formula & space group & case & theory & remark & result & observed \\
\hline
Mo$_{2}$YN$_{3}$ & #71 & - & r²SCAN & - & net spin moment 0.00 μB/atom & - \\
In$_{3}$ZnPt$_{2}$Ca$_{2}$ & #8 & - & r²SCAN & - & Zn-site V$_{zz}$ 3.94 ×10²¹ V/m²; asymmetry parameter of the electric field gradient at Zn 0.19; unsigned quadrupole coupling constant (QCC) of Zn 11.6 MHz; highest zero-field quadrupole resonance frequency of the Zn nuclei 3.46 MHz & - \\
In$_{2}$HgCu$_{2}$S$_{5}$ & #8 & - & r²SCAN & - & calculated E$_{gap}$ 0.00 eV & - \\
baddeleyite (ZrO$_{2}$) & - & Si$_{Zr}$–Y$_{Zr}$ & HSE06 & some electrons of Si_Zr–Y_Zr(-3) may be the host's own; shallow levels aren't counted & most negative thermodynamically stable charge state -3 e & - \\
SrCu4Ag & Cmmm & - & r²SCAN & - & Sr-site V$_{zz}$ 5.86 ×10²¹ V/m²; asymmetry parameter of the electric field gradient at Sr 0.56; unsigned quadrupole coupling constant (QCC) of Sr 43.2 MHz; highest zero-field quadrupole resonance frequency of the Sr nuclei 7.01 MHz; Ag-site V$_{zz}$ -13.3 ×10²¹ V/m²; asymmetry parameter of the electric field gradient at Ag 0.68 & - \\
TiSc$_{2}$N$_{3}$ & #164 & - & WC & - & calculated E$_{gap}$ 0.00 eV & - \\
Au$_{3}$PdZr$_{2}$ & #99 & - & MACE-MPA-0 (machine-learned potential) & - & single-crystal elastic constant C44 64.42 GPa; VRH Poisson's ratio 0.360 & - \\
MgCdGa4S8 & P-4 & - & r²SCAN & - & number of electrons in occupied 4d states per Cd atom 10; cadmium 4d band centre (filled states only, valence band top at zero) -7.43 eV; number of electrons in occupied 4s states per Ga atom 1.0; gallium 4s band centre (filled states only, valence band top at zero) -7.23 eV; number of electrons in occupied 4p states per Ga atom 1.7; number of electrons in occupied 3p states per S atom 4.8 & - \\
AlTiRh$_{2}$ & #225 & - & r²SCAN & - & DOS at E$_{F}$ 0.72 per eV per atom & - \\
SnPd$_{2}$Li & #225 & lattice parameters set to ZrPd$_{2}$Sn values & BEEF-vdW & - & lowest Γ-point phonon frequency excluding acoustic modes (imaginary reported as negative) 68.64 cm-1 & - \\
ScAs(100) on NbAs(001) & - & - & r2SCAN+rVV10 & - & shortest interfacial contact distance 2.52 Å & - \\
monoclinic GeP & C2/m & - & r2SCAN+D4 & - & volume 21.5 Å3/atom & volume 20.75 Å³/atom (90 K, diffraction) \\
MgIn2Se4 & Fd-3m & - & PBEsol & - & lowest Γ-point phonon frequency excluding acoustic modes (imaginary reported as negative) 36.66 cm-1; average lattice thermal conductivity at 300 K 3.090 W m⁻¹ K⁻¹; orientation-averaged phonon thermal conductivity at 300 K for isotopically pure material 3.104 W m⁻¹ K⁻¹ & - \\
WTaTi(11-20) slab & #156 & 9.0 Å thin film & HSE06 & - & work function Φ 4.81 eV & - \\
Ga$_{2}$CaO$_{4}$ & #33 & - & r²SCAN & signs depend on the cell's orientation & piezoelectric coefficient d$_{15}$ 10.6 pC/N; piezoelectric coefficient d$_{24}$ 7.2 pC/N; piezoelectric coefficient d$_{31}$ -2.4 pC/N; piezoelectric coefficient d$_{32}$ 1.0 pC/N; piezoelectric coefficient d$_{33}$ 5.4 pC/N & - \\
BiInRb$_{2}$I$_{6}$ & #148 & (11-20)-plane biaxial strain: -3.6% & PBEsol & - & E$_{strained}$ − E$_{unstrained}$ 6.293 meV atom⁻¹; average in-plane stress (σ$_{xx}$ + σ$_{yy}$)/2 (tensile > 0) -0.633 GPa & - \\